First-principles data

Within hybrid DFT (HSE06), a boron substitutional on germanium in Ag2ZnGeSe4 (I-4) (sublattice concentration 1/5) is found to have a computed widest gap near the Fermi level of 1.325 eV and a computed gap between filled and empty levels of 0.000 eV.
BaAl2Ge2 (barium aluminum germanide) (I4/mmm) was studied in DFT (r2SCAN), where its states at the Fermi level equals 0.19 per eV per atom.
CaPd2GeSi (P4/nmm) was studied in hybrid DFT (HSE06), where its volume equals 18 Å³ per atom.
Measurements on CdTiO3 (R-3) find a band gap of 4.0 eV (film, 151.04 nm, UV-Vis transmission). ilmenite CdTiO3 (R-3) was studied in r²SCANh, where its computed band gap equals 4.4 eV.
CaCrTeO6 (P-31c) was studied in r²SCAN+rVV10, where its volume equals 12 Å³ per atom.
Within DFT (r2SCAN), K(F2)2(HF2) (C2/m) is found to have an energy above hull of 27 meV/atom, a cohesive energy of 2.27 eV/atom and a density of 2.12 g/cm³.
Within r²SCAN+rVV10, C7H8O9PbS (P-1) is found to have an elastic constant (C24) of -0.9 GPa, an elastic constant (C25) of -2.4 GPa, an elastic constant (C26) of -33.3 GPa, an elastic constant (C34) of -1.2 GPa, an elastic constant (C35) of -4.4 GPa and an elastic constant (C36) of -0.4 GPa.
Na5CmO4 (Immm) was studied in DFT (r2SCAN), where its electron mass (along c) equals 0.36 m_e, its electron mass (along a) equals 0.40 m_e and its electron mass (along b) equals 0.42 m_e.